Sr2CoZnN (P4/mmm)
functional: r2SCAN
interband ε2 (3 eV): 6.3
interband ε2 (5 eV): 3.4

junction between GaAs and InₓGa₁₋ₓP (x = 0.9375), strained to GaAs (001)
functional: HSE06 with spin–orbit coupling
electron barrier from the first layer into the second: -0.151 eV
hole barrier from the first layer into the second: 0.301 eV
theoretical first layer's gap: 1.304 eV
theoretical second layer's gap: 1.454 eV

T-YTaO4 (I41/a), interstitial Ta
functional: HSE06
remark: further charges may be stable
transition level above valence band (+1/0): 4.80 eV
transition level below conduction band (+1/0): 1.25 eV
transition level above valence band (0/-1): 4.96 eV
transition level below conduction band (0/-1): 1.09 eV

lithium monoarsenide (P2₁/c, No. 14)
functional: r2SCAN with spin–orbit coupling
remark: The undoped crystal's own electrons and holes change the coefficient by 10 μV/K or more up to 10¹⁹ per cm³ at 900 K, and the second set's often at heavier doping and lower temperature too. Those values hang on the gap, and on giving electrons and holes the same relaxation time. r2SCAN usually makes a gap too narrow. HSE06 gives these bands a gap of 0.98 eV
undoped conductivity over relaxation time (600 K): 0.0076 ×10¹⁸ per Ω m s
undoped conductivity over relaxation time (900 K): 0.13 ×10¹⁸ per Ω m s

Ce1 Cu2 Si2 (I4/mmm, No. 139), (1 0 0) slab, 6.0 Å film
functional: r2SCAN
remark: doubtful
density of states within about 0.2 eV of the Fermi level: 1.416 states/eV per atom

C₁₄H₁₈BrF₂NO₃ (P2₁, No. 4)
functional: r2SCAN+rVV10 shifted to the HSE06 gap
onset of direct absorption at 1 per μm: 5.41 eV
theoretical onset above band gap: 0.11 eV
onset of direct absorption at 10 per μm: 5.50 eV
direct absorption at 589 nm: 0.00 per μm
efficiency of an ideal solar cell 0.5 μm thick by direct absorption: 0.0 %

Ca3 O7 Zr2 (Cmcm, No. 63), (3 1 1) slab, a half-occupied layer of O termination above 2 Ca, a half-occupied layer of O and O, from the bulk band edges
functional: r2SCAN
surface electron affinity: 1.55 eV

Hf1 In2 Mg1 O6 (R3, No. 146)
functional: r2SCAN
mean longitudinal polar phonon: 73 meV

C4 Sb1 Zr6 (Cmcm, No. 63)
functional: r2SCAN
band centre from the Fermi level (filled shells, Sb 5p): -3.70 eV

Co8Cu (I4/mmm)
functional: PBEsol
net moment: 1.41 μB/atom

La2 O14 S1 Te4 (P-1, No. 2)
functional: r2SCAN
elastic constant (C44): 25.6 GPa
elastic constant (C55): 14.5 GPa
elastic constant (C66): 15.5 GPa
elastic constant (C14): -2.7 GPa
elastic constant (C15): 4.3 GPa
elastic constant (C16): 5.2 GPa

SrSe2O5 (P-1)
functional: r2SCAN
mean Bader basin volume (Sr): 16.6 Å³
mean Bader basin volume (Se): 16.6 Å³
mean Bader basin volume (O): 15.7 Å³

KAgPuCl6 (P-31c)
functional: HSE06
theoretical band gap: 1.90 eV

Ca1 Ir3 Sn2 (P6/mmm, No. 191)
functional: r2SCAN
states at Fermi level with spin-orbit coupling: 0.45 per eV per atom

Mn1 O12 Pu3 Tl4 (Im-3m, No. 229)
functional: r2SCAN
energy above hull: 175 meV/atom
cohesive energy: 4.81 eV/atom
density: 9.80 g/cm³
formation energy with spin-orbit coupling: -2.073 eV/atom

Ge1 Pu1 S4 Tl1 (P-1, No. 2)
functional: r2SCAN+rVV10
site moments (Pu): 4.76 μB

C1 Ir2 La2 Si2 (C2/m, No. 12)
functional: r2SCAN
electrons per atom (filled shells, Si 3p): 2.8
band centre from the Fermi level (filled shells, Si 3p): -3.50 eV
electrons per atom (filled shells, C 2p): 3.1
band centre from the Fermi level (filled shells, C 2p): -4.91 eV

V4Co5As5 (I-4), at 300 K
functional: r2SCAN
lattice thermal conductivity (a): 18 W/(m K)
lattice thermal conductivity (b): 18 W/(m K)
lattice thermal conductivity (c): 19 W/(m K)

Ce3 Li3 Np1 S8 (R-3m, No. 166)
functional: r2SCAN
energy above hull: 52 meV/atom
cohesive energy: 4.99 eV/atom
density: 4.33 g/cm³

Mg(NO₃)₂·2H₂O (P2₁/c, No. 14), hole carriers
functional: HSE06 with spin–orbit coupling
remark: The holes are so heavy that they may hop rather than move in bands, which the calculation assumes
Seebeck coefficient at 900 K (doping 1e+18 per cm³): 870 μV/K
Seebeck coefficient at 900 K (doping 1e+19 per cm³): 671 μV/K
Seebeck coefficient at 900 K (doping 1e+20 per cm³): 473 μV/K
Seebeck coefficient at 900 K (doping 1e+21 per cm³): 273 μV/K

scandium oxysulfide (P-3m1, No. 164)
functional: an optimally tuned hybrid (PBE-based)
theoretical excess of the least direct gap over the band gap, by the optimally tuned hybrid: 0.71 eV
tuned share of exact exchange at short range: 29.8 %
spread of the Wannier function that it's tuned on: 2.12 Å²

Ge1 Ta1 Y1 (I4/mmm, No. 139)
functional: r2SCAN
mean Bader basin volume (Y): 17.1 Å³
mean Bader basin volume (Ta): 18.6 Å³
mean Bader basin volume (Ge): 27.6 Å³

Ag3Au3Al2 (P-62m)
functional: r2SCAN
reflectance (450 nm): 69 %
reflectance (550 nm): 66 %
reflectance (633 nm): 67 %
reflectance (650 nm): 68 %

c-boron nitride, +2% biaxial strain in the (111) plane, other dimensions held
functional: PBEsol
lowest optical phonon at the zone centre (negative if imaginary): 979.0 cm⁻¹
mean electronic relative permittivity: 4.678
long-wavelength refractive index (mean over directions): 2.163
birefringence (extraordinary less ordinary index): -0.028
expt.: unstrained BN (cubic, F-43m): electronic permittivity 4.5 (300 K), refractive index 2.11 (at 500 nm, 298 K); unstrained BN (hexagonal layered (hBN), P63/mmc): size of the birefringence 0.9 (single crystal, at 250 nm, optically negative, imaging spectroscopic ellipsometry)

Co4 Ga1 V3 (P4/mmm, No. 123)
functional: r2SCAN
colour CIELAB (L*): 81
colour CIELAB (a*): 1
colour CIELAB (b*): 1
colour CIELAB (C*): 1

ZrTaN3 (Pnma)
functional: r2SCAN
shear modulus: 127 GPa
Young's modulus: 328 GPa

Ga2 Ge2 Mg1 (P-3m1, No. 164)
functional: r2SCAN
field gradient Vzz (Mg): 0.17 ×10²¹ V/m²
field gradient's asymmetry (Mg): 0.00
quadrupole coupling size (Mg): 0.828 MHz
highest NQR line (Mg): 0.248 MHz
field gradient Vzz (Ga): 3.67 ×10²¹ V/m²
field gradient's asymmetry (Ga): 0.00

Cd1 Mg1 Mo1 O6 Sr1 (F-43m, No. 216)
functional: r2SCANh
volume: 11.9 Å³/atom

PdTe(10-10)/BaHfN₂(001) interface
functional: r2SCAN+rVV10
shortest distance across: 2.05 Å
interface dipole: 2.83 eV

Al16 Ni3 Sc4 (P4/mmm, No. 123)
functional: r2SCAN
reflectance (450 nm): 57 %
reflectance (550 nm): 58 %
reflectance (633 nm): 54 %
reflectance (650 nm): 54 %

C₇H₆CuIN₄ (C2, No. 5)
functional: r2SCAN+rVV10
field gradient Vzz (I): -18.5 ×10²¹ V/m²
field gradient's asymmetry (I): 0.28
quadrupole coupling size (I): 308 MHz
highest NQR line (I): 91.1 MHz

InVO2(SeO3)2 (Pm), electrons
functional: r2SCAN with spin–orbit coupling
Seebeck coefficient at 900 K (doping 1e+18 per cm³): -772 μV/K
Seebeck coefficient at 900 K (doping 1e+19 per cm³): -573 μV/K
Seebeck coefficient at 900 K (doping 1e+20 per cm³): -374 μV/K
Seebeck coefficient at 900 K (doping 1e+21 per cm³): -167 μV/K